First-principles data

Compound; Symmetry; Functional; Remark; Result; lab value
SrS2 (strontium disulfide); No. 140; r2SCAN; -; "energy above the ground-state hull 22 meV/atom; cohesive energy per atom 4.19 eV/atom; ρ 3.49 g cm⁻³"; -
ThMnBa2Se5; No. 36; r2SCAN+rVV10; -; "energy above the ground-state hull 26 meV/atom; cohesive energy per atom 5.06 eV/atom; ρ 5.88 g cm⁻³; formation energy E_f calculated with spin–orbit coupling (SOC) -1.971 eV/atom"; -
Bi2Ca2Sr2Se; No. 139; r2SCAN+rVV10; -; "energy above the ground-state hull 77 meV/atom; cohesive energy per atom 3.68 eV/atom; ρ 5.05 g cm⁻³; formation energy E_f calculated with spin–orbit coupling (SOC) -1.362 eV/atom"; -
La4AsN2Te2; No. 12; r2SCAN+rVV10; -; "energy above the ground-state hull 78 meV/atom; cohesive energy per atom 5.58 eV/atom; ρ 6.17 g cm⁻³; formation energy E_f calculated with spin–orbit coupling (SOC) -1.739 eV/atom"; -
PaAc3Rb3Se8; No. 166; r2SCAN+rVV10; -; "energy above the ground-state hull 37 meV/atom; cohesive energy per atom 4.82 eV/atom; ρ 5.34 g cm⁻³; formation energy E_f calculated with spin–orbit coupling (SOC) -1.982 eV/atom"; -
C16H18Br2N2NiO2S4; No. 2; r2SCAN+rVV10; -; "energy above the ground-state hull 265 meV/atom; cohesive energy per atom 4.57 eV/atom; ρ 1.93 g cm⁻³"; -
Ba2Sr4Ca3; Fmmm; r2SCAN; -; "energy above the ground-state hull 29 meV/atom; cohesive energy per atom 1.93 eV/atom; ρ 2.46 g cm⁻³"; -
UY2O6; No. 71; r2SCAN; -; "energy above the ground-state hull 0.0 meV/atom; cohesive energy per atom 7.16 eV/atom; ρ 7.57 g cm⁻³; formation energy E_f calculated with spin–orbit coupling (SOC) -3.767 eV/atom"; -
Sm2NdTl3S6; No. 12; r2SCAN+rVV10; 4f levels left out; "energy above the ground-state hull 0.0 meV/atom; ρ 6.38 g cm⁻³; formation energy E_f calculated with spin–orbit coupling (SOC) -1.662 eV/atom"; -
BaHfN2; P4/nmm; r2SCAN; -; "energy above the ground-state hull 0.0 meV/atom; cohesive energy per atom 6.07 eV/atom; ρ 7.97 g cm⁻³; formation energy E_f calculated with spin–orbit coupling (SOC) -1.574 eV/atom"; -
PuCu2YO2S2; No. 99; r2SCAN; -; "energy above the ground-state hull 46 meV/atom; cohesive energy per atom 5.48 eV/atom; ρ 7.46 g cm⁻³"; -
FeCaO2Br; No. 12; r2SCAN+U; -; "energy above the ground-state hull 0.0 meV/atom; ρ 4.00 g cm⁻³"; -
VNpKCl6; No. 163; r2SCAN+U+rVV10; -; "energy above the ground-state hull 66 meV/atom; ρ 3.41 g cm⁻³; formation energy E_f calculated with spin–orbit coupling (SOC) -2.051 eV/atom"; -
Np2YLi3Se6; No. 12; r2SCAN; -; "energy above the ground-state hull 11 meV/atom; cohesive energy per atom 4.55 eV/atom; ρ 6.05 g cm⁻³; formation energy E_f calculated with spin–orbit coupling (SOC) -1.785 eV/atom"; -
Y2GeMoO8; No. 82; r2SCAN; -; "energy above the ground-state hull 0.0 meV/atom; cohesive energy per atom 6.28 eV/atom; ρ 5.50 g cm⁻³"; -
BiAgTlCl6; No. 5; r2SCAN+rVV10; -; "energy above the ground-state hull 64 meV/atom; cohesive energy per atom 2.76 eV/atom; ρ 4.51 g cm⁻³; formation energy E_f calculated with spin–orbit coupling (SOC) -0.922 eV/atom"; -
MgFe2O4 (magnesium ferrite); No. 63; r2SCAN+U; -; "energy above the ground-state hull 100 meV/atom; ρ 4.86 g cm⁻³"; MgFe2O4 (spinel, Fd-3m): density = 4.547 g/cm³ (X-ray)
UTlK2Se4; No. 10; r2SCAN+rVV10; -; "energy above the ground-state hull 30 meV/atom; cohesive energy per atom 3.90 eV/atom; ρ 5.60 g cm⁻³; formation energy E_f calculated with spin–orbit coupling (SOC) -1.267 eV/atom"; -
CrP4O12; No. 2; r2SCAN+U; -; "energy above the ground-state hull 73 meV/atom; ρ 2.69 g cm⁻³"; -
Ag3AuSe2; I4132; r2SCAN; -; "energy above the ground-state hull 0.0 meV/atom; cohesive energy per atom 3.00 eV/atom; ρ 8.92 g cm⁻³; formation energy E_f calculated with spin–orbit coupling (SOC) -0.141 eV/atom"; density = 9.05 g/cm³ (fischesserite, calculated from X-ray cell), formation enthalpy = -77 kJ/mol, or -0.133 eV per atom (at 298 K, by galvanic cell measurements)
V2AcRb3O8; No. 164; r2SCAN; -; "energy above the ground-state hull 0.0 meV/atom; cohesive energy per atom 5.46 eV/atom; ρ 4.39 g cm⁻³; formation energy E_f calculated with spin–orbit coupling (SOC) -2.753 eV/atom"; -
Ba7Sr5Mo4N16; P21; r2SCAN; -; "energy above the ground-state hull 0.0 meV/atom; cohesive energy per atom 4.95 eV/atom; ρ 5.22 g cm⁻³"; -
RaAlBO3F2; No. 176; r2SCAN; -; "energy above the ground-state hull 0.0 meV/atom; cohesive energy per atom 6.12 eV/atom; ρ 5.68 g cm⁻³; formation energy E_f calculated with spin–orbit coupling (SOC) -3.422 eV/atom"; -
K3Tb3ThSe8; R-3m; r2SCAN+rVV10; 4f levels left out; "energy above the ground-state hull 24 meV/atom; ρ 5.23 g cm⁻³; formation energy E_f calculated with spin–orbit coupling (SOC) -2.019 eV/atom"; -
KLiY2Cl8; P2/m; r2SCAN+rVV10; -; "energy above the ground-state hull 66 meV/atom; cohesive energy per atom 4.31 eV/atom; ρ 2.56 g cm⁻³"; -
C14H14O5; No. 2; r2SCAN+rVV10; -; "energy above the ground-state hull 214 meV/atom; cohesive energy per atom 5.00 eV/atom; ρ 1.54 g cm⁻³"; -
K2PbSe2O8; No. 166; r2SCAN; -; "energy above the ground-state hull 0.0 meV/atom; cohesive energy per atom 3.82 eV/atom; ρ 4.78 g cm⁻³; formation energy E_f calculated with spin–orbit coupling (SOC) -1.310 eV/atom"; -
ordered Mg0.5Hg0.5S; No. 115; r2SCAN; -; "energy above the ground-state hull 37 meV/atom; cohesive energy per atom 2.94 eV/atom; ρ 4.95 g cm⁻³; formation energy E_f calculated with spin–orbit coupling (SOC) -0.929 eV/atom"; -
RuRbS2; No. 15; r2SCAN+rVV10; -; "energy above the ground-state hull 94 meV/atom; cohesive energy per atom 4.20 eV/atom; ρ 4.07 g cm⁻³"; -
Nb3SIBr6; P3m1; r2SCAN+rVV10; -; "energy above the ground-state hull 3 meV/atom; cohesive energy per atom 4.20 eV/atom; ρ 5.33 g cm⁻³; formation energy E_f calculated with spin–orbit coupling (SOC) -1.128 eV/atom"; -
MnSrCs2Br6; No. 164; r2SCAN+U+rVV10; -; "energy above the ground-state hull 45 meV/atom; ρ 4.04 g cm⁻³"; -
BaEuI2Br2; P2/c; r2SCAN+rVV10; -; "energy above the ground-state hull 94 meV/atom; cohesive energy per atom 3.90 eV/atom; ρ 4.80 g cm⁻³; formation energy E_f calculated with spin–orbit coupling (SOC) -2.140 eV/atom"; -